First-principles data

orthorhombic BaCuSn<sub>2</sub> [Cmcm] by HSE06 => density of states within about 0.2 eV of the Fermi level 0.373 states/eV per atom
tetragonal CeIrGe<sub>3</sub> [I4mm] by PBEsol => density of states within about 0.2 eV of the Fermi level 1.813 states/eV per atom, spin polarisation near the Fermi level 69.56 %, largest spin moment on one atom 0.543 μB; vs experimental value: ordered moment 0.62 μB (for Ce, 1.5 K, powder neutron diffraction)
tetragonal TiMoCo<sub>3</sub>Al<sub>3</sub> [P-4m2] by vdW-DF2 => density of states within about 0.2 eV of the Fermi level 0.693 states/eV per atom
rhombohedral CoAg<sub>2</sub>Cu [R3m] by PBEsol => density of states within about 0.2 eV of the Fermi level 0.730 states/eV per atom, mean Fermi velocity 4.086 10⁵ m/s, spin polarisation near the Fermi level -59.66 %, shear modulus (Hill average) 48.69 GPa, Young's modulus (Hill average) 131.6 GPa, elastic constant C11 244.4 GPa
tetragonal Cu<sub>4</sub>Si [I4/m], +2.25% uniaxial deformation along [001], cell otherwise fixed by PBEsol => density of states within about 0.2 eV of the Fermi level 0.267 states/eV per atom, energy relative to the unstrained cell 3.785 meV/atom, uniaxial stress, positive in tension 4.562 GPa
Sn6TeSe3 [Amm2] by MGGAC => density of states within about 0.2 eV of the Fermi level 0.343 states/eV per atom
CuTe2S [Cm] by r²SCAN+SOC => density of states within about 0.2 eV of the Fermi level 0.257 states/eV per atom, mean Fermi velocity 6.958 10⁵ m/s
Ti6Al2C [Fm-3m] by MS-PBEl => density of states within about 0.2 eV of the Fermi level 1.052 states/eV per atom, spin polarisation near the Fermi level -52.66 %, largest spin moment on one atom 0.259 μB
orthorhombic VRh [Cmmm], (100) plane strained biaxially by +3% by MS2 => density of states within about 0.2 eV of the Fermi level 0.480 states/eV per atom, mean Fermi velocity 3.225 10⁵ m/s
PdNi2 [P-3m1], (0001) surface, 12.4 Å film by r2SCAN => density of states within about 0.2 eV of the Fermi level 1.012 states/eV per atom, spin polarisation near the Fermi level -65.01 %, largest spin moment on one atom 0.982 μB
hexagonal NbRu<sub>3</sub>(0001) [P6<sub>3</sub>/mmc], 4.3 Å slab by PBEsol => density of states within about 0.2 eV of the Fermi level 1.274 states/eV per atom
tetragonal TiNiAg [I4mm] by PBEsol => density of states within about 0.2 eV of the Fermi level 0.440 states/eV per atom, mean Fermi velocity 3.690 10⁵ m/s, shear modulus (Hill average) 57.97 GPa, Young's modulus (Hill average) 154.8 GPa, elastic constant C11 201.3 GPa, elastic constant C12 164.8 GPa